According to r²SCAN, Fe₄ZrCaSi₄ (P4/mmm) has a spectral width of the indefinite-permittivity range of 0.00 eV and a ⟨ε2^inter⟩ (800–2500 nm) of 35. At the PBEsol level, InZn₅V₂ (C222) shows a mean atomic volume of 15.1 Å³/atom. According to HSE06, Ta3Cu (Cmmm) has a theoretical band gap of 0.00 eV. At the MACE-MPA-0 (machine-learned potential) level, MnScNa₂O₄ (P2/m) (remark: without LO-TO splitting) shows a highest Γ-point phonon frequency of 527 cm⁻¹. At the r²SCAN level, Cm₃CoAl₃Ge₂ (P6̄2m) shows an occupation n_3p per Al atom of 2.0, an Al 3p-band center vs. EF (occupied states) of -3.27 eV, an occupation n_4s per Ge atom of 1.2, a Ge 4s-band center vs. EF (occupied states) of -8.90 eV, an occupation n_4p per Ge atom of 2.8 and a Ge 4p-band center vs. EF (occupied states) of -2.80 eV. According to HSEsol, a neutral Ba interstitial in Ba2TiNbO6 (Fm-3m) (30-atom cell) has an electronic density of states near the Fermi level (within about 0.4 eV) of 0.201 states/eV per atom. According to PBEsol, HgAgNaGeSSe₃ (P1) (+1% biaxial strain in the (010) plane) has a lowest optical phonon frequency at Γ (imaginary shown as negative) of 25.27 cm⁻¹. According to r²SCAN, AuV₄C₂S (P6̄m2) has a volume-specific absorption cross-section σ_abs/V of a small sphere in H₂O (400–700 nm) of 18 μm²/μm³ and a volume-specific absorption cross-section σ_abs/V of a small sphere in H₂O (700–1350 nm) of 4.7 μm²/μm³. At the r²SCAN level, Zr₅C₄N (R3̄m) shows a √⟨u²⟩ per Cartesian component for Zr at 298 K of 0.050 angstrom, a √⟨u²⟩ per Cartesian component for C at 298 K of 0.060 angstrom and a √⟨u²⟩ per Cartesian component for N at 298 K of 0.064 angstrom. According to r²SCAN, Ga₂Cu₃Ag₃ (Pmmm) has a mean atomic volume of 14.6 Å³/atom. According to r2SCAN+rVV10 with HSE06 band edges, Sb on the Te site (Sb_Te) in BiSiTe₃ (R3̄) has a trap level Et − Ev (0/-) of 0.02 eV and a trap depth Ec − Et (0/-) of 1.22 eV. According to r2SCAN+rVV10, SrSb₂ (P2₁/m) has a DOS at EF with SOC of 0.03 per eV per atom. At the r²SCAN level, Ga₃PtLa₄ (Pmm2) shows an enthalpy of formation of -0.80 eV atom⁻¹. According to r²SCAN, Al₅PtPdBa (Imm2) has a mean atomic volume of 19.9 Å³/atom. At the r²SCAN level, Bᵢ migration in hexagonal La₂O₃ (q=+3) (remark: The lowest form's or the saddle's largest moves, in the smaller cell and then in HSE06, add up to over 0.8 Å, so HSE06's value is less sure; this method missed its lab check) shows a (0 0 1) in-plane migration barrier of 1.19 eV. At the r2SCAN+rVV10 level, LaY6Se8 (Fm-3m) shows a CIELAB lightness L* of 40, an a* coordinate in CIELAB color space of 29, a color parameter b* of -1 and a C* value in CIELAB color space of 29. According to r2SCAN shifted to the HSE06 gap, Ti₂La₂O₅S₂ (I4/mmm) has a refractive index n (λ → ∞) of 2.39, a high-frequency dielectric constant ε∞ of 5.71, a RI at 589 nm of 2.53, a zero-frequency electronic birefringence Δn(0) of 0.003, a birefringence Δn at 589 nm of 0.000 and a photon energy at which the direct absorption coefficient reaches 1 μm⁻¹ of 2.79 eV. At the PET-MAD-S 1.6+D3(BJ) (machine-learned potential) level, C₅₂H₄₆O₄ (P1̄) (remark: doubtful: the cell isn't fully relaxed) shows a mean atomic volume of 9.2 Å³/atom. Measurements on C52H46O4 (P-1) find a volume of 9.51 Å³/atom (100 K, diffraction). At the r2SCAN+rVV10 level, HoMnPS (P4/nmm) shows an enthalpy of formation of -1.42 eV atom⁻¹. According to r2SCAN shifted to the HSE06 gap, BaTiO3 (C2/m) has a refractive index n (λ → ∞) of 1.93, a high-frequency dielectric constant ε∞ of 3.71, a RI at 589 nm of 1.96, a zero-frequency electronic birefringence Δn(0) of 0.116, a birefringence Δn at 589 nm of 0.124 and an Abbe coefficient of 34. Experimentally, BaTiO3 (P4mm) has an electronic permittivity of 5.76 (square of refractive index). Experimentally, BaTiO3 (cubic) has a refractive index of 2.42 (at 633 nm, above Curie temperature). Experimentally, BaTiO3 (tetragonal, P4mm) has a size of the birefringence of 0.055 (single crystal, at 589 nm, 298 K). At the r²SCAN level, Tl2Cu2SnS4 (Ibam) shows a mean atomic volume of 23.0 Å³/atom. Experiment gives it a volume of 22.58 Å³/atom (175 K, diffraction). According to r²SCAN, Ni₃W (Pm3̄n) has an electronic density of states near the Fermi level (within about 0.2 eV) of 0.250 states/eV per atom, a Voigt–Reuss–Hill shear modulus of 60.50 GPa, an isotropic Young's modulus in the Voigt–Reuss–Hill (VRH) scheme of 168.7 GPa, a second-order elastic constant C11 of 490.3 GPa, a second-order elastic constant C12 of 154.5 GPa and a second-order elastic constant C44 of 25.48 GPa. According to r²SCAN, ZrNH (Pnma) has an enthalpy of formation of -1.33 eV atom⁻¹. At the r2SCAN + SOC level, mobile electrons in SnSb₂Te₄ (R3̄m) (remark: The undoped crystal's own electrons and holes change the coefficient by 10 μV/K or more up to 10¹⁸ per cm³ at 300 K, up to 10¹⁹ at 600 K and up to 10²⁰ at 900 K, and the second set's often at heavier doping and lower temperature too. Those values, of which some even have their sign reversed, hang on the gap, and on giving electrons and holes the same relaxation time. r2SCAN usually makes a gap too narrow. HSE06 gives these bands a gap of 0.12 eV) shows a maximum power factor per unit relaxation time (PF/τ) at 300 K of 31 ×10¹⁰ W/(m K² s) and a maximum power factor per unit relaxation time (PF/τ) at 900 K of 120 ×10¹⁰ W/(m K² s).